| Compound | Symmetry | Case | Theory | Remark | Result | expt. |
|---|---|---|---|---|---|---|
| TiS3 | P21/m | - | r²SCAN+SOC | The undoped crystal's own electrons and holes change the coefficient by 10 μV/K or more up to 10¹⁹ per cm³ at 600 K and up to 10¹⁹ at 900 K, and the second set's often at heavier doping and lower temperature too. Those values hang on the gap, and on giving electrons and holes the same relaxation time. r2SCAN usually makes a gap too narrow. HSE06 gives these bands a gap of 1.08 eV | intrinsic Seebeck coefficient at 300 K 89 μV/K; intrinsic Seebeck coefficient at 600 K 48 μV/K; intrinsic Seebeck coefficient at 900 K 40 μV/K | - |
| CaZn2In | Fm-3m | - | DFT-r2SCAN | - | minimum Ca–Zn interatomic distance 2.97 Å; minimum Zn–In interatomic distance 2.97 Å | - |
| C11H12N2OS | P-1 | - | r²SCAN+rVV10 | - | E above hull 149 meV/atom; cohesive energy 4.90 eV/atom; crystallographic density D_x 1.49 g/cm^3 | - |
| CuBSe2 | C2/m | - | DFT-r2SCAN | - | ħω_p (intraband, unscreened) 2.71 eV; minimum unscreened ħω_p over polarizations 1.36 eV; LSPR quality factor −ε′/ε″ (λ = 633 nm) 0.11; opaque-surface solar absorptance α_sol 60 %; light transmittance τ_v of a 10 nm layer 71 %; average interband ε₂ between 800 and 2500 nm 10 | - |
| Sn3S4Se2 | R3 | isolated sheet, 2 ML | DFT (LDA) | doubtful | surface EA 5.35 eV | - |
| NaTlW2O8 | P2/c | - | DFT-r2SCAN | - | mean Na Bader volume 8.2 Å³; mean Tl Bader volume 15.1 Å³; mean W Bader volume 9.1 Å³; mean O Bader volume 13.9 Å³ | - |
| EuB2O4 | C2/c | (100) facet | DFT-r2SCAN | - | surface ionization potential (IP) 1.65 eV | - |
| Mg2CdCl6 | C2/m | (001) facet | r²SCAN+rVV10 | - | surface ionization potential (IP) 8.27 eV | - |
| La5Y4Mg | P4/mmm | - | DFT-r2SCAN | - | PDOS(E_F) of lanthanum 5d orbitals per eV per atom of La 0.92; PDOS(E_F) of lanthanum 4f orbitals per eV per atom of La 0.098; PDOS(E_F) of yttrium 4d orbitals per eV per atom of Y 0.76 | - |
| BaGa4Se7 | Pc | - | r²SCAN+rVV10 | - | atomic volume 26.2 A^3/atom | volume 26.01 Å³/atom (93 K, diffraction) |
| Y2Ir2O7 | Fd-3m | Ir 4f core-level photoemission, reference: iridium, in space group 225 | DFT-r2SCAN | - | core-level binding energy referenced to the Fermi level 60.75 eV; core-level ΔE_b -0.05 eV; initial-state shift 0.05 eV; final-state contribution to the CLS -0.10 eV | - |
| SiGe(110) on an AlInP2(100) [zincblende (110)] substrate, coincidence cell 3 | - | - | r²SCAN+rVV10 | this method missed its lab check | band offset VBM(SiGe) − VBM(AlInP2) 0.90 eV; band offset CBM(SiGe) − CBM(AlInP2) -0.22 eV | - |
| Ag3P11 | Cm | holes | r²SCAN+SOC | The undoped crystal's own electrons and holes change the coefficient by 10 μV/K or more up to 10¹⁸ per cm³ at 900 K, and the second set's often at heavier doping and lower temperature too. Those values hang on the gap, and on giving electrons and holes the same relaxation time. r2SCAN usually makes a gap too narrow. HSE06 gives these bands a gap of 1.44 eV | Seebeck coefficient at 900 K and a carrier concentration of 1e+18 cm⁻³ 484 μV/K; Seebeck coefficient at 900 K and a carrier concentration of 1e+19 cm⁻³ 343 μV/K; Seebeck coefficient at 900 K and a carrier concentration of 1e+20 cm⁻³ 170 μV/K; Seebeck coefficient at 900 K and a carrier concentration of 1e+21 cm⁻³ 78 μV/K | - |
| Hg5O4Br2 | Ibam | - | DFT-r2SCAN | - | electronic part of the relative permittivity (ε_el) 5.91; ionic dielectric constant ε_ion 12.6; refractive index 2.43; birefringence δ 0.098; normal-incidence reflectance below the band gap 0.174; electronic polarizability volume 32.6 Å³ per formula unit | - |
| NiMn2SnO6 | P1 | - | r²SCAN+U and HSE06 | signs depend on the cell's orientation | piezoelectric tensor component e31 -0.43 C/m²; piezoelectric tensor component e32 0.01 C/m²; piezoelectric tensor component e33 0.14 C/m²; piezoelectric tensor component e34 0.14 C/m²; piezoelectric tensor component e35 0.00 C/m²; piezoelectric tensor component e36 -0.05 C/m² | - |
| ScSn2 on top of InP(110) | - | - | DFT-r2SCAN | - | specific interface energy γ_i 0.28 J/m2 | - |